First-principles data

Ca3Cu2O4F2 [I4/mmm] by r²SCAN+U → electric field gradient Vzz at Cu -5.41 ×10²¹ V/m², quadrupole asymmetry parameter for copper 0.00, magnitude of CQ(Cu) 28.8 MHz, highest-frequency Cu NQR line 14.4 MHz, electric field gradient Vzz at O 9.66 ×10²¹ V/m², quadrupole asymmetry parameter for oxygen 0.38
KLi2As [Pmmn] by r2SCAN meta-GGA → optical dielectric constant 5.41, ionic part of the relative permittivity 4.98, index of refraction (n) 2.33, double refraction 0.059, below-gap reflectance 0.159, electronic polarizability αe 13.2 Å³ per formula unit
CsRbCaMgSb2 [Pmm2], superlattice, 1/1 stacking by HSE06 hybrid DFT → E_f -0.8 eV per atom
Si2Te3 [P1] by HSE06 hybrid DFT → net magnetic moment μ 0.0 Bohr magnetons per atom
Cs4Pd2Te3Se [Cmc21], ordered Cm structure with 50% unlike-atom pairs by GGA-PBEsol → computed electronic band gap 1.0 eV
SrMgCu2Ge2 [P-3m1] by r2SCAN meta-GGA → density of states within about 0.2 eV of the Fermi energy 0.398 states/eV per atom, isotropically averaged Drude plasma energy 4.728 eV, basal-plane Drude plasma energy ħω_p 5.008 eV, intraband plasma frequency ωp (E ∥ c) 4.112 eV, mean ρ0 × λ over crystal directions 14.75 10⁻¹⁶ Ω m², resistivity–mean free path product in the basal plane 13.54 10⁻¹⁶ Ω m²
Rh6PtAl [C2/m] by r2SCAN meta-GGA → E_f -0.3 eV per atom
Cr2AlC [R3m] by vdW-DF-cx → density of states within about 0.4 eV of the Fermi energy 0.880 states/eV per atom
Si5Ge4Sn [Imm2] by GGA-PBEsol → E_f 0.1 eV per atom
C20H20Cu5N6O14 [P-1] by r²SCAN+rVV10 → Curie-Weiss temperature θCW -197 K
NiRh3Ga2 [P4/mmm] by r2SCAN meta-GGA → volume per atom 13 Å³/atom
SrCoOS [P63mc] by r²SCAN+rVV10 → net magnetic moment μ 0.0 Bohr magnetons per atom
MnFeZnGa [I-4m2] by r2SCAN meta-GGA → net magnetic moment μ 1.3 Bohr magnetons per atom
monoclinic ZrO2 [P21/c], interstitial Ti by r²SCAN with HSE06 band edges → trap level Et − Ev (0/+) 4.45 eV, trap depth Ec − Et (0/+) 0.76 eV, trap level Et − Ev (-/0) 4.63 eV, trap depth Ec − Et (-/0) 0.58 eV, trap level Et − Ev (2-/-) 4.96 eV, trap depth Ec − Et (2-/-) 0.24 eV
AuSeO3 [P-1], conduction-band electrons by r²SCAN + spin-orbit coupling (remark: The undoped crystal's own electrons and holes change the coefficient by 10 μV/K or more up to 10¹⁸ per cm³ at 900 K, and the second set's often at heavier doping and lower temperature too. Those values hang on the gap, and on giving electrons and holes the same relaxation time. r2SCAN usually makes a gap too narrow. HSE06 gives these bands a gap of 2.17 eV) → peak thermoelectric power factor per relaxation time at 300 K 12 ×10¹⁰ W/(m K² s), peak thermoelectric power factor per relaxation time at 600 K 17 ×10¹⁰ W/(m K² s), peak thermoelectric power factor per relaxation time at 900 K 15 ×10¹⁰ W/(m K² s)
orthorhombic MgSiN2 [Pna21] by GGA-PBEsol → bulk elastic modulus 178 GPa [observed: bulk modulus = 184 GPa (powder)]